Compound & Symmetry & Case & Functional & V/N [Å3/atom] & observed \\
\hline
La2NiIn10 & I4/mmm & - & r2SCAN meta-GGA & 26.0 & - \\
Sr₂MgSb₂ & No. 36 & - & HSEsol & 33.1 & - \\
BaZnSnS4 & Fdd2 & - & r²SCAN+rVV10 & 26.5 & volume = 26.78 Å³/atom (diffraction) \\
Ag5Sb & P-62m & - & r2SCAN meta-GGA & 18.6 & - \\
beta-Ga2O3 & C2/m & -4.5% biaxial strain in the (001) plane & r2SCAN meta-GGA & 10.0 & unstrained Ga2O3 (C2/m): volume = 10.44 Å³/atom (273 K, diffraction) \\
Ba₂AlNbO₆ (barium aluminum niobate) & No. 225 & - & SOGGA & 12.4 & - \\
tetragonal beta-bismuth oxide & - & - & r²SCANh & 17.3 & volume = 16.88 Å³/atom (diffraction) \\
GaCl₂F & No. 71 & - & r²SCAN+rVV10 & 18.9 & - \\
Sr₂SnSe₅ & No. 18 & - & r²SCANh & 27.6 & volume = 26.77 Å³/atom (293 K, diffraction) \\
WNb4 & P-1 & - & MACE-MPA-0 (machine-learned potential) & 17.8 & - \\
body-centered cubic molybdenum & - & - & optB88-vdW & 15.8 & volume = 15.58 Å³/atom (diffraction) \\
Ge3Si4C7 & R3m & - & r2SCAN meta-GGA & 11.0 & - \\
Fr2CdS2 & Ibam & - & r²SCAN+rVV10 & 35.7 & - \\
Pt₃Cu₃Al₂ & No. 47 & - & r2SCAN meta-GGA & 13.4 & - \\
KIr2O4 & P21/m & - & r2SCAN meta-GGA & 14.9 & - \\
baryte (barium sulfate) & - & - & r2SCAN meta-GGA & 14.5 & volume = 14.44 Å³/atom (diffraction) \\
RbLi2CrO4 & I-42m & spins alternating (110) planes & DFT (PBEsol) & 13.0 & - \\
SrCa₂Cu₉ & No. 166 & - & r2SCAN meta-GGA & 16.3 & - \\
TaRh & No. 123 & - & rMS-RPBEl & 15.5 & - \\
Ga₇AlAs₂Sb₆ & No. 6 & under biaxial strain of +2.4% in the (001) plane & PET-OMAD-S+D3(BJ) (machine-learned potential) & 26.7 & - \\
rock-salt LaP & Fm-3m & - & vdW-DF3-opt2 & 27.2 & volume = 27.34 Å³/atom (diffraction) \\
RbIn₉As₈Te₂ & No. 115 & - & r²SCAN+rVV10 & 29.9 & - \\
BaCuCmSe₃ & No. 63 & - & r²SCAN+rVV10 & 26.2 & - \\
La4RuSb & P21/m & - & r2SCAN meta-GGA & 32.1 & - \\
AgCuIn & No. 107 & under biaxial strain of -4.5% in the (100) plane & DFT (PBEsol) & 16.4 & - \\
Fe₄Ge₃ & No. 63 & - & r2SCAN meta-GGA & 14.1 & - \\
MgSnO2 & I4mm & -0.5% biaxial strain in the (100) plane & rVV10 & 17.5 & - \\
BaPbF₆ (barium hexafluoroplumbate) & No. 148 & - & r2SCAN meta-GGA & 15.1 & BaPbF6 (R-3m): volume = 15.08 Å³/atom (diffraction) \\
Ir3Ge7-type molybdenum antimonide & - & - & AM05 & 21.6 & - \\
PTeCl₉ & No. 46 & - & r²SCAN+rVV10 & 27.6 & volume = 28.65 Å³/atom (diffraction) \\
SrCaF4 & R-3m & - & r2SCAN meta-GGA & 14.8 & - \\
TlBiO4 & P2/c & - & r2SCAN meta-GGA & 13.9 & - \\